Formula & Space group & System & Theory & Remark & Computed band gap Eg [eV] & lab value \\
\hline
SrCu2SnSe4 & Ama2 & - & HSE06 & - & 1.47 & - \\
CuGa2Si2As5 & C2, no. 5 & - & HSE06 & - & 1.16 & - \\
alpha-Li2O & - & -2% biaxial strain parallel to (001) & HSE06 & - & 6.70 & unstrained Li2O (Fm-3m): band gap = 8.0 eV (single crystal) \\
LiCaP & P6_3/mmc, no. 194 & - & r2SCANh & - & 2.05 & - \\
B3 AlP & - & +1% biaxial strain parallel to (001) & PBE & - & 1.48 & unstrained AlP (F-43m): band gap = 2.45 eV (300 K) \\
Mg5O4F2 & P-3m1 & start: r²SCAN & GW (G0W0@r2SCAN) & - & 8.30 & - \\
HfMoS2Te2 & P3m1 & - & HSE06 & - & 0.00 & - \\
KNa2Cu3Te3 & P63/mmc & - & HSE06 & - & 1.72 & - \\
La3YO6 & Pm, no. 6 & - & HSE06 & - & 5.34 & - \\
Ag2CdGeSe4 & I-4, no. 82 & - & HSE06 & - & 1.16 & - \\
CaCdO2 & R-3m, no. 166 & - & r2SCANh & - & 3.26 & Cd0.5Ca0.5O (alloy, Fm-3m): optical gap = 2.83 eV \\
PbAs2O6 & P-31m, no. 162 & - & HSE06@PBE & - & 3.39 & - \\
Tl2MnVCl6 & Fm-3m, no. 225 & - & r2SCAN+rVV10 & - & 1.91 & - \\
ZrSeTe & - & 2D slab, in-plane εxx = εyy = -1.5% & PBE & - & 0.00 & - \\
Li4ZnSi3 & P3m1, no. 156 & - & r2SCAN+rVV10 & - & 0.00 & - \\
RbCdCl3 & P4/mmm, no. 123 & - & DD-r2SCANH with spin-orbit coupling & - & 5.69 & - \\
MgGeAs2 & I-42d, no. 122 & - & r2SCANh & - & 1.64 & - \\
KCu4Te3 & P4/mmm, no. 123 & - & r2SCAN+rVV10 & - & 0.00 & - \\
MgGeN2 & R3m, no. 160 & - & PBE & doubtful: the gap is so narrow that the bands may be crossed or inverted & 0.02 & MgGeN2 (Pna21): band gap = 4.28 eV (film, optical transmittance) \\
V2N3 & P-3m1, no. 164 & - & r2SCAN & - & 0.00 & - \\
half-Heusler LiZnN & - & - & PBE0@PBE & - & 2.54 & band gap = 1.91 eV (at an unstated temperature) \\
Li2MgFeH6 & P-3m1 & - & HSE06 & - & 3.47 & - \\
LaHgCd & P6_3/mmc, no. 194 & - & r2SCAN+rVV10 & - & 0.00 & - \\
ordered GaSe0.25S0.75 & P3m1, no. 156 & +1.5% biaxial strain parallel to (0001) & PBE+D3 & - & 0.98 & - \\
Ba2ClF3 & Pn-3m, no. 224 & - & LDA & - & 5.72 & - \\
ZnMoO4 & P-1, no. 2 & - & r2SCAN & - & 3.90 & optical gap = 3.96 eV (roughly, as the cut-off of a 2 mm thickness, at an unstated temperature, by optical transmission, on a single crystal) \\
cubic V3Si & - & - & PW91 & - & 0.00 & band gap = 0 eV (a metal, no gap) \\
SrGaGeH & P3m1, no. 156 & - & r2SCANh & - & 1.21 & - \\
MgTeO4 & Cmmm, no. 65 & - & DD-r2SCANH with spin-orbit coupling & - & 4.16 & - \\
In4TeSe2S & Cm, no. 8 & 2D slab, 2 monolayers & r2SCAN+D3(BJ) & - & 1.40 & - \\
BaMn2Bi2 & I4/mmm, no. 139 & - & r2SCAN & - & 0.50 & - \\
Li2S & Pnma & - & TASK & - & 5.84 & - \\